[r²SCAN] In3AlO6 in R-3: dE_g/dP = 38.5 meV/GPa, computed band gap volume deformation potential = -6.96 eV, computed volume deformation potential of the minimum direct band gap = -6.27 eV, B = 181 GPa
[r²SCAN+rVV10] Al2 Ca5 Sb6 in Pbam: dE_g/dP = -13.8 meV/GPa, computed band gap volume deformation potential = 0.61 eV, computed volume deformation potential of the minimum direct band gap = 0.61 eV, B = 44.4 GPa; vs experimental value: bulk modulus 39.4 GPa (polycrystal, 300 K, ultrasonic sound velocities)
[r²SCAN] O2 Zr1 in Pnma: dE_g/dP = 10.7 meV/GPa, computed band gap volume deformation potential = -1.71 eV, computed volume deformation potential of the minimum direct band gap = -1.71 eV, B = 159 GPa; vs experimental value: bulk modulus 332 GPa (cotunnite)
[r²SCAN+rVV10] C11H9NO2 in P-1: dE_g/dP = -181 meV/GPa, computed band gap volume deformation potential = 2.27 eV, computed volume deformation potential of the minimum direct band gap = 1.89 eV, B = 12.6 GPa
[r²SCAN] B2 O5 Sr1 Zn1 in C2: dE_g/dP = 54.6 meV/GPa, computed band gap volume deformation potential = -3.46 eV, computed volume deformation potential of the minimum direct band gap = -3.41 eV, B = 63.3 GPa
[r²SCAN] Cs3 F3 Mo2 O6 in P63/mmc: dE_g/dP = -7.1 meV/GPa, computed band gap volume deformation potential = 0.17 eV, computed volume deformation potential of the minimum direct band gap = 0.23 eV, B = 24.4 GPa
[r²SCAN+rVV10] O6 Pb3 S1 in Cmcm: dE_g/dP = -77.7 meV/GPa, computed band gap volume deformation potential = 2.71 eV, computed volume deformation potential of the minimum direct band gap = 1.84 eV, B = 34.9 GPa
[r²SCAN] Ba1 O2 Zn1 in Cmcm: dE_g/dP = 39.0 meV/GPa, computed band gap volume deformation potential = -3.91 eV, computed volume deformation potential of the minimum direct band gap = -4.01 eV, B = 100 GPa
[r²SCAN] CsHf2(PO4)3 in R-3c: dE_g/dP = 54.6 meV/GPa, computed band gap volume deformation potential = -6.21 eV, computed volume deformation potential of the minimum direct band gap = -6.20 eV, B = 114 GPa
[r²SCAN+rVV10] BaCdBiF in P4/nmm: dE_g/dP = -14.2 meV/GPa, computed band gap volume deformation potential = 0.58 eV, computed volume deformation potential of the minimum direct band gap = 0.58 eV, B = 40.9 GPa
[r²SCAN+rVV10] I5 K1 Sn2 in I4/mcm: dE_g/dP = -85.0 meV/GPa, computed band gap volume deformation potential = 1.19 eV, computed volume deformation potential of the minimum direct band gap = 2.87 eV, B = 14.0 GPa
[r²SCAN] CaP3 in C2/m: dE_g/dP = -35.4 meV/GPa, computed band gap volume deformation potential = 1.97 eV, computed volume deformation potential of the minimum direct band gap = 2.66 eV, B = 55.6 GPa
[r²SCAN] Li1 Na1 O4 Zn3 in Cm: dE_g/dP = 28.9 meV/GPa, computed band gap volume deformation potential = -2.73 eV, computed volume deformation potential of the minimum direct band gap = -2.73 eV, B = 94.4 GPa
[r²SCAN+rVV10] Al1 Cs6 K3 Sb4 in P63/mmc: dE_g/dP = 148 meV/GPa, computed band gap volume deformation potential = -2.35 eV, computed volume deformation potential of the minimum direct band gap = -2.35 eV, B = 15.9 GPa
[r²SCAN+rVV10] Al1 Te1 in P-6m2: dE_g/dP = -208 meV/GPa, computed band gap volume deformation potential = 4.55 eV, computed volume deformation potential of the minimum direct band gap = 0.01 eV, B = 21.9 GPa
[r²SCAN+U] Ca2 O11 P3 V1 in P21/c: dE_g/dP = -0.1 meV/GPa, computed band gap volume deformation potential = 0.00 eV, computed volume deformation potential of the minimum direct band gap = 0.00 eV, volume dependence of the magnetic moment, ∂ln m/∂ln V = 0.06, B = 83.4 GPa
[r²SCAN] Na2MgSiO4 in Pna21: dE_g/dP = 77.8 meV/GPa, computed band gap volume deformation potential = -5.92 eV, computed volume deformation potential of the minimum direct band gap = -5.59 eV, B = 76.1 GPa
[r²SCAN+rVV10] Cs3 Ge1 Te3 in C2/c: dE_g/dP = -56.6 meV/GPa, computed band gap volume deformation potential = 0.74 eV, computed volume deformation potential of the minimum direct band gap = -0.47 eV, B = 13.1 GPa
[r²SCAN] Sr7Ir4O15 in P21: dE_g/dP = 9.5 meV/GPa, computed band gap volume deformation potential = -1.13 eV, computed volume deformation potential of the minimum direct band gap = -1.09 eV, B = 119 GPa
[r²SCAN+rVV10] NaCSO3Cl3·H2O in P21/c: dE_g/dP = -4.4 meV/GPa, computed band gap volume deformation potential = 0.07 eV, computed volume deformation potential of the minimum direct band gap = 0.05 eV, B = 16.7 GPa
[r²SCAN+rVV10] Se2 Te1 in P21: dE_g/dP = -252 meV/GPa, computed band gap volume deformation potential = 3.85 eV, computed volume deformation potential of the minimum direct band gap = 2.34 eV, B = 15.3 GPa
[r²SCAN+U] Ca1 Co1 O6 Si2 in C2/c: dE_g/dP = -9.8 meV/GPa, computed band gap volume deformation potential = 1.12 eV, computed volume deformation potential of the minimum direct band gap = 1.17 eV, volume dependence of the magnetic moment, ∂ln m/∂ln V = 0.01, B = 114 GPa
[r²SCAN+rVV10] C6H4N3NaO3S in P21/c: dE_g/dP = -106 meV/GPa, computed band gap volume deformation potential = 1.29 eV, computed volume deformation potential of the minimum direct band gap = 1.23 eV, B = 12.2 GPa
[r²SCAN+rVV10] BaLaGaS4 in P21/m: dE_g/dP = -73.8 meV/GPa, computed band gap volume deformation potential = 3.24 eV, computed volume deformation potential of the minimum direct band gap = 3.53 eV, B = 43.8 GPa
[r²SCAN] EuB2S4 in P21/c: dE_g/dP = -31.0 meV/GPa, computed band gap volume deformation potential = 1.56 eV, computed volume deformation potential of the minimum direct band gap = 1.53 eV, volume dependence of the magnetic moment, ∂ln m/∂ln V = 0.01, B = 50.2 GPa
[r²SCAN+rVV10] As1 S2 in P21: dE_g/dP = -85.2 meV/GPa, computed band gap volume deformation potential = 1.51 eV, computed volume deformation potential of the minimum direct band gap = 1.51 eV, B = 17.7 GPa
[r²SCAN] As1 Cr1 Te1 in Pca21: dE_g/dP = 26.2 meV/GPa, computed band gap volume deformation potential = -1.99 eV, computed volume deformation potential of the minimum direct band gap = -1.05 eV, volume dependence of the magnetic moment, ∂ln m/∂ln V = 0.55, B = 76.1 GPa
[r²SCAN+rVV10] Ba1 Hg1 Se2 in Pmc21: dE_g/dP = -9.9 meV/GPa, computed band gap volume deformation potential = 0.37 eV, computed volume deformation potential of the minimum direct band gap = 0.16 eV, B = 37.1 GPa
[r²SCAN] LaCuZnAs2 in P3m1: dE_g/dP = -24.2 meV/GPa, computed band gap volume deformation potential = 1.94 eV, computed volume deformation potential of the minimum direct band gap = -2.38 eV, B = 80.2 GPa
[r²SCAN] Cs3Hg2F9 in P-3m1: dE_g/dP = -6.4 meV/GPa, computed band gap volume deformation potential = 0.15 eV, computed volume deformation potential of the minimum direct band gap = 0.15 eV, volume dependence of the magnetic moment, ∂ln m/∂ln V = 0.35, B = 23.3 GPa
[r²SCAN] In1 N3 O9 in Cc: dE_g/dP = -91.6 meV/GPa, computed band gap volume deformation potential = 1.04 eV, computed volume deformation potential of the minimum direct band gap = 1.01 eV, B = 11.4 GPa
[r²SCAN+rVV10] C10H12F6FeN4O6S2 in P-1: dE_g/dP = -14.8 meV/GPa, computed band gap volume deformation potential = 0.18 eV, computed volume deformation potential of the minimum direct band gap = 0.10 eV, volume dependence of the magnetic moment, ∂ln m/∂ln V = -0.01, B = 12.0 GPa